Calculated properties

Formula	Symmetry	System	Method	Remark	Result	lab value
quaternary Heusler CoMnNiSn	-	-	r2SCAN	-	bulk modulus 154 GPa	-
As2GdK2O8Rb	P-3m1, no. 164	-	r2SCAN	-	field gradient Vzz (Rb) -1.05 ×10²¹ V/m²; field gradient's asymmetry (Rb) 0.00; quadrupole coupling size (Rb) 3.38 MHz; highest NQR line (Rb) 1.69 MHz; field gradient Vzz (K) -0.67 ×10²¹ V/m²; field gradient's asymmetry (K) 0.00	-
Fe6CoIr	P4/mmm	-	r2SCAN	-	interband ε2 (3 eV) 15; interband ε2 (5 eV) 6.4	-
Pd3PtS4	P4_2/m, no. 84	-	HSE06+SOC	-	undoped Seebeck coefficient (a, 600 K) -697 μV/K; undoped Seebeck coefficient (a, 900 K) -520 μV/K; undoped Seebeck coefficient (c, 600 K) 471 μV/K; undoped Seebeck coefficient (c, 900 K) 306 μV/K	-
F4NbRb2	I4/mmm, no. 139	-	PET-MAD-S 1.6 (machine-learned potential)	without LO-TO splitting	highest zone-center phonon frequency 519 cm-1	-
K2CoSe2	Ibam	-	r2SCAN+rVV10 shifted to the HSE06 gap	-	onset of direct absorption at 1 per μm 3.47 eV; calculated onset above band gap 0.02 eV; onset of direct absorption at 10 per μm 3.48 eV; direct absorption at 589 nm 0.00 per μm; efficiency of an ideal solar cell 0.5 μm thick by direct absorption 1.4 %	-
InNi2Y2	P4/mbm, no. 127	-	r2SCAN	-	calculated band gap 0.00 eV	-
Ba4HfO6	R-3c	Ba 3d core level, reference: barium, in space group 229	r2SCAN	-	binding energy from the valence band top 778.26 eV; binding energy shift -2.24 eV; initial state part of the shift -3.98 eV; screening part of the shift 1.74 eV	-
La6MgSn	P4/mmm, no. 123	-	r2SCAN	-	elastic constant (C11) 53.6 GPa; elastic constant (C12) 24.8 GPa; elastic constant (C13) 25.7 GPa; elastic constant (C33) 49.9 GPa; elastic constant (C44) 21.4 GPa; elastic constant (C66) 23.6 GPa	-
BiPd2Ti	P4/mmm, no. 123	-	r2SCAN	-	electrons per atom (filled shells, Bi 6p) 3.3; band centre from the Fermi level (filled shells, Bi 6p) -3.79 eV	-
SrSc2F8	C2/m	-	r2SCAN	-	net magnetic moment 0.00 μB/atom	-
Ge2PrRh2	I4/mmm, no. 139	-	r2SCAN	-	permittivity at 633 nm (ε1) -0.20; permittivity at 633 nm (ε2) 15	-
Sn2Si2CGe3	Pmm2	-	HSE06	-	formation energy 0.39 eV/atom	-
GaPd3Sn4Y2	P-4m2, no. 115	-	r2SCAN	-	interband ε2 (0.5 eV) 45; interband ε2 (0.75 eV) 34; interband ε2 (1 eV) 25; interband ε2 (1.25 eV) 22; interband ε2 (1.5 eV) 24; interband ε2 (2 eV) 23	-
NpO8Rb3Y3	R-3m, no. 166	-	r2SCAN	-	electron density of states mass 13 m_e; effective density of conduction states at 300 K 1.2e+21 per cm³; distance to the next conduction band of its spin 0.03 eV; distance to the conduction bottom of the other spin 0.51 eV; hole mass 23 m_e; hole density of states mass 20 m_e	-
O6SnTi2(110) slab	C2/m, no. 12	-	r2SCAN	-	surface ionization energy 7.44 eV	-
Na2ZrAl5Si2	I4/mmm	-	r2SCAN+rVV10	-	density 2.84 g/cm³; energy above competing phases 162 meV/atom; cohesive energy 3.79 eV/atom; states at Fermi level 0.44 per eV per atom	-
Pm-3m LiTl(100) on P21/c HfO2(10-1)	-	-	r2SCAN+rVV10	this method failed a lab check: work of separation	work of separation 1.36 J/m²	-
Ni2Pd2Sb4Zr3	Pm, no. 6	-	r2SCAN	-	resistivity times mean free path along worst axis 123 ×10⁻¹⁶ Ω m²	-
GeInTe3	P2_1/m, no. 11	-	r2SCAN+rVV10	-	states at the Fermi level per eV per atom of its element (In 5s) 0.026; states at the Fermi level per eV per atom of its element (In 5p) 0.051; states at the Fermi level per eV per atom of its element (Ge 4s) 0.18; states at the Fermi level per eV per atom of its element (Ge 4p) 0.10; states at the Fermi level per eV per atom of its element (Te 5s) 0.009; states at the Fermi level per eV per atom of its element (Te 5p) 0.36	-
NiO4Sb	Imma, no. 74	-	HSE06	-	calculated band gap 2.31 eV	-
CuSnBr3	C2/m	-	r2SCAN+rVV10	-	formation energy -0.59 eV/atom	-
double perovskite IrLiO6Pr2	-	-	r2SCAN	-	volume 12.2 Å³/atom	volume = 12.08 Å³/atom (diffraction)
AuSr2Zn7	P-4m2, no. 115	-	r2SCAN	-	absorption of a small sphere in water (400 to 700 nm) 23 μm²/μm³; absorption of a small sphere in water (700 to 1350 nm) 3.5 μm²/μm³	-